Simulation summary

Li3DyS3 (space group Pm); a learned potential, at 300 K with vibrations, on a structure that the potential relaxed and DFT didn't; volume at 300 K from a machine-learned potential including vibrational effects 19.54 Å3/atom
L12 HfRh3; SCAN; volume per atom 14.7 Å3/atom; vs experimental value: volume = 14.96 Å³/atom (diffraction)
ZrRuRhCu (space group F-43m), wavelength: 633, thickness: 10; DFT-r2SCAN; minimum ħω_p over polarizations 4.41 eV; reflectivity R(λ = 633 nm) 55 %; −Re(ε)/Im(ε) at a wavelength of 633 nm 0.15; CIE L* 76; a* (+ red, − green) 3; yellowness (b*) -4
RbSnI3 (space group Pm-3m); DFT-HSE06; computed band gap 0.46 eV
Ni4Ga3Si (space group R3); DFT-r2SCAN; solar absorptance of a flat surface 46 %; −Re(ε)/Im(ε) at a wavelength of 532 nm 0.00; reflectivity R(λ = 532 nm) 53 %; daylight transmittance at a film thickness of 10 nm 21 %; polarised reflectance contrast ΔR at 532 nm 0 points
Gd2MnFeC4 (space group Pmm2), double counting: fixed, kelvin: 600; PBEsol+DMFT at 600 K with a fixed double counting; minimum of the magnetic-ion character at the VBM and at the CBM (DMFT, 0 if gapless or if the gap is set by a wide band) 0.0 %
tetragonal lutetium oxyhydroxide; DFT-HSE06; computed band gap 6.50 eV
YGaN2 (space group P-4m2); DFT-PBEsol; θD from the mean sound velocity 340.8 K
cassiterite (tin dioxide), uniaxial strain ε = +1% along [001]; PET-MAD-S 1.6 (machine-learned potential); volume per atom 12.1 Å3/atom; vs experimental value: unstrained SnO2 (P42/mnm): volume = 11.97 Å³/atom (diffraction)
PbF2 (space group Fm-3m), at 10 GPa; PET-OMAD-S (machine-learned potential); B0 120 GPa; vs experimental value: PbF2 (Fm-3m) at ambient pressure: bulk modulus = 63 GPa (at 296 K, from adiabatic elastic data)
tetragonal calcium chloride; DFT-PBE; volume per atom 29.2 Å3/atom; vs experimental value: CaCl2 (Pnnm): volume = 28.09 Å³/atom (diffraction)
B2 MgAg (space group Pm-3m), +3% equibiaxial strain in (001); DFT-PBEsol (remark: doubtful: the k-mesh, or the interpolation on it, may be too coarse; without LO-TO splitting); highest optical phonon frequency at Γ 199 cm⁻¹